First-principles data

Compound, Symmetry, System, lab value, Functional, Result
B₂LuO₆Sc, R3̄, -, -, PET-OMAD-S (machine-learned potential), mean coefficient of linear thermal expansion at T = 300 K 2.593 10⁻⁶/K; average Grüneisen parameter at 300 K 0.380; constant-pressure heat capacity at 300 K 167.3 J/(mol K); entropy at 298.15 K 175.9 J/(mol K)
Co3AlGa2, P-3m1, -, -, GGA-PBEsol, mean coefficient of linear thermal expansion at T = 300 K 10.68 10⁻⁶/K; average Grüneisen parameter at 300 K 1.916; constant-pressure heat capacity at 300 K 140.04 J/(mol K); entropy at 298.15 K 159.18 J/(mol K)
oP10-B₄Cr, -, -, -, PET-OMAD-S (machine-learned potential), mean coefficient of linear thermal expansion at T = 300 K 5.302 10⁻⁶/K; average Grüneisen parameter at 300 K 1.262; constant-pressure heat capacity at 300 K 70.75 J/(mol K); entropy at 298.15 K 41.045 J/(mol K)
AuIn₄Ni, P4/mmm, -, -, r²SCAN, mean coefficient of linear thermal expansion at T = 300 K 15.31 10⁻⁶/K; average Grüneisen parameter at 300 K 2.055; constant-pressure heat capacity at 300 K 151.26 J/(mol K); entropy at 298.15 K 255.96 J/(mol K)
cubic SrF2, Fm-3m, started as Pnma, "linear thermal expansion coefficient = 18.4 10⁻⁶/K (fluorite, 300 K), Grüneisen parameter = 1.62 (CaF2 structure, thermodynamic), heat capacity = 69.9 J/(mol K) (295 K)", PET-OMAD-S (machine-learned potential), mean coefficient of linear thermal expansion at T = 300 K 18.89 10⁻⁶/K; average Grüneisen parameter at 300 K 1.761; constant-pressure heat capacity at 300 K 70.20 J/(mol K)
CrB-type SiSr, -, -, -, PET-OMAD-S (machine-learned potential), mean coefficient of linear thermal expansion at T = 300 K 16.63 10⁻⁶/K; average Grüneisen parameter at 300 K 1.461; constant-pressure heat capacity at 300 K 47.90 J/(mol K); entropy at 298.15 K 68.10 J/(mol K)
antiperovskite Mg₃NSb, -, -, -, GGA-PBEsol, mean coefficient of linear thermal expansion at T = 300 K 13.77 10⁻⁶/K; average Grüneisen parameter at 300 K 1.574; constant-pressure heat capacity at 300 K 110.50 J/(mol K); entropy at 298.15 K 124.80 J/(mol K)
SiSeS, I212121, -, -, r²SCAN, mean coefficient of linear thermal expansion at T = 300 K 9.718 10⁻⁶/K; average Grüneisen parameter at 300 K 0.521; constant-pressure heat capacity at 300 K 63.99 J/(mol K); entropy at 298.15 K 82.29 J/(mol K)
ordered ZrSiSe₀.₅S₀.₅, P4mm, -, -, PET-OMAD-S (machine-learned potential), mean coefficient of linear thermal expansion at T = 300 K 9.556 10⁻⁶/K; average Grüneisen parameter at 300 K 1.555; constant-pressure heat capacity at 300 K 68.16 J/(mol K); entropy at 298.15 K 76.86 J/(mol K)
CuFSeSr, P4/nmm, -, -, r²SCAN, mean coefficient of linear thermal expansion at T = 300 K 21.84 10⁻⁶/K; average Grüneisen parameter at 300 K 2.014; constant-pressure heat capacity at 300 K 98.08 J/(mol K); entropy at 298.15 K 147.00 J/(mol K)
fcc Zr, -, -, "Zr (P63/mmc): Grüneisen parameter = 0.92 (298 K, heat capacity taken from Debye model, expansion and bulk modulus), heat capacity = 26.4 J/(mol K) (273 to 373 K, mean over range), standard entropy = 39 J/(mol K) (298.15 K, evaluated compilation); Zr (hcp, P63/mmc): linear thermal expansion coefficient = 5.78 10⁻⁶/K", GGA-PBEsol, mean coefficient of linear thermal expansion at T = 300 K 7.356 10⁻⁶/K; average Grüneisen parameter at 300 K 1.135; constant-pressure heat capacity at 300 K 25.48 J/(mol K); entropy at 298.15 K 43.14 J/(mol K)
GaN, Cmc2₁, -, "GaN (P63mc): standard entropy = 36.4 J/(mol K) (at 298 K, by low-temperature heat-capacity calorimetry); GaN (hexagonal, P63mc): linear thermal expansion coefficient = 5.59 10⁻⁶/K (used for in-plane mismatch); GaN (wurtzite, P63mc): heat capacity = 36.8 J/(mol K) (300 K)", PET-OMAD-S (machine-learned potential), mean coefficient of linear thermal expansion at T = 300 K 4.110 10⁻⁶/K; average Grüneisen parameter at 300 K 0.858; constant-pressure heat capacity at 300 K 35.98 J/(mol K); entropy at 298.15 K 33.88 J/(mol K)
PdTe₂, P3̄m1, -, "linear thermal expansion coefficient = 12 10⁻⁶/K (Cd(OH)2 (C6) type, along a, 293 to 847 K, high-temperature X-ray diffraction), heat capacity = 76.6 J/(mol K) (merenskyite, 298.15 K), standard entropy = 126.6 J/(mol K) (merenskyite, 298.15 K)", GGA-PBEsol, mean coefficient of linear thermal expansion at T = 300 K 12.14 10⁻⁶/K; average Grüneisen parameter at 300 K 1.454; constant-pressure heat capacity at 300 K 74.73 J/(mol K); entropy at 298.15 K 123.45 J/(mol K)
defect chalcopyrite Ga₂Se₄Zn, -, -, "Ga2Se4Zn (phase not stated): heat capacity = 166.6 J/(mol K) (300 K, smoothed values)", GGA-PBEsol, mean coefficient of linear thermal expansion at T = 300 K 8.591 10⁻⁶/K; average Grüneisen parameter at 300 K 0.659; constant-pressure heat capacity at 300 K 165.90 J/(mol K); entropy at 298.15 K 253.82 J/(mol K)
calcite BLuO₃, R3̄c, -, "linear thermal expansion coefficient = 13 10⁻⁶/K (calcite, along c)", r²SCAN, mean coefficient of linear thermal expansion at T = 300 K 2.458 10⁻⁶/K; average Grüneisen parameter at 300 K 0.476; constant-pressure heat capacity at 300 K 81.35 J/(mol K); entropy at 298.15 K 87.25 J/(mol K)
anatase TiO2, I41/amd, -, "linear thermal expansion coefficient = 10.2 10⁻⁶/K (anatase, polycrystal), heat capacity = 55.3 J/(mol K) (anatase, 298.15 K), standard entropy = 49.92 J/(mol K) (anatase, 298 K); TiO2 (phase not stated): Grüneisen parameter = 1.72", PET-OMAD-S (machine-learned potential), mean coefficient of linear thermal expansion at T = 300 K 6.037 10⁻⁶/K; average Grüneisen parameter at 300 K 1.190; constant-pressure heat capacity at 300 K 56.61 J/(mol K); entropy at 298.15 K 52.35 J/(mol K)
HfTe₂, P3̄m1, -, -, PET-OMAD-S (machine-learned potential), mean coefficient of linear thermal expansion at T = 300 K 16.07 10⁻⁶/K; average Grüneisen parameter at 300 K 0.887; constant-pressure heat capacity at 300 K 73.95 J/(mol K); entropy at 298.15 K 132.03 J/(mol K)
scheelite-type GeO₄Zr, -, -, -, GGA-PBEsol, mean coefficient of linear thermal expansion at T = 300 K 4.432 10⁻⁶/K; average Grüneisen parameter at 300 K 1.020; constant-pressure heat capacity at 300 K 108.84 J/(mol K); entropy at 298.15 K 96.54 J/(mol K)
MgO, Fm-3m, -, "linear thermal expansion coefficient = 13.5 10⁻⁶/K (mean value), Grüneisen parameter = 1.52 (295 K, from measured expansion), heat capacity = 37.15 J/(mol K) (periclase, 298 K), standard entropy = 6.4 cal/(mol K) (298 K, low-temperature heat capacity)", PET-OMAD-S (machine-learned potential), mean coefficient of linear thermal expansion at T = 300 K 10.98 10⁻⁶/K; average Grüneisen parameter at 300 K 1.610; constant-pressure heat capacity at 300 K 37.92 J/(mol K); entropy at 298.15 K 27.68 J/(mol K)
half-Heusler CuMgSb, -, -, -, r²SCAN, mean coefficient of linear thermal expansion at T = 300 K 15.95 10⁻⁶/K; average Grüneisen parameter at 300 K 1.805; constant-pressure heat capacity at 300 K 72.99 J/(mol K); entropy at 298.15 K 102.09 J/(mol K)
rock-salt InTe, -, -, "InTe (I4/mcm): heat capacity = 50.68 J/(mol K) (298.15 K, adiabatic calorimetry), standard entropy = 105.7 J/(mol K) (298 K)", PET-OMAD-S (machine-learned potential), mean coefficient of linear thermal expansion at T = 300 K 25.63 10⁻⁶/K; average Grüneisen parameter at 300 K 2.475; constant-pressure heat capacity at 300 K 52.04 J/(mol K); entropy at 298.15 K 100.10 J/(mol K)
LiPd₄Sc₃, Im3̄m, -, -, GGA-PBEsol, mean coefficient of linear thermal expansion at T = 300 K 14.54 10⁻⁶/K; average Grüneisen parameter at 300 K 2.023; constant-pressure heat capacity at 300 K 195.76 J/(mol K); entropy at 298.15 K 292.96 J/(mol K)
Al₈FeRu₃, Immm, -, -, r²SCAN, mean coefficient of linear thermal expansion at T = 300 K 7.848 10⁻⁶/K; average Grüneisen parameter at 300 K 1.600; constant-pressure heat capacity at 300 K 259.0 J/(mol K); entropy at 298.15 K 253.1 J/(mol K)
L12 Pd₃Sn, Pm3̄m, -, linear thermal expansion coefficient = 12.8 10⁻⁶/K (293 K), PET-OMAD-S (machine-learned potential), mean coefficient of linear thermal expansion at T = 300 K 12.89 10⁻⁶/K; average Grüneisen parameter at 300 K 2.473; constant-pressure heat capacity at 300 K 99.00 J/(mol K); entropy at 298.15 K 152.32 J/(mol K)